Compound	Symmetry	System	Functional	Remark	Result	experimental value
spinel CdCr2S4	-	-	vdW-DF-cx	-	largest spin moment on one atom 2.905 μB	ordered moment = 3 μB (normal cubic spinel, single crystal, for Cr, 2 K, SQUID magnetometry)
AgNaVF6	F-43m, No. 216	-	LDA+U	-	largest spin moment on one atom 1.062 μB	-
SrMn2Te3	P-3m1	-	r²SCAN+SOC	not the ground state	largest spin moment on one atom 4.482 μB; largest orbital moment on one atom, in size 0.013 μB	-
ordered Hf0.5Ti0.5Br2.5I0.5	Cm, No. 8	-	HSE12s	-	largest spin moment on one atom 1.575 μB	-
Mg2ZrMnN4	P2/m, No. 10	-	DFT (PBEsol)	-	largest spin moment on one atom 2.688 μB	-
SrNiF4 (010)	Cmc21, No. 36	thickness t = 7.2 Å	HISS	not the ground state	largest spin moment on one atom 1.810 μB	-
NiRe2O8	P-3m1, No. 164	-	rVV10	-	largest spin moment on one atom 1.622 μB	-
Sr3MnN3 (0001)	P63/m, No. 176	thickness t = 10.4 Å	hybrid DFT (HSE06)	-	largest spin moment on one atom 1.734 μB	-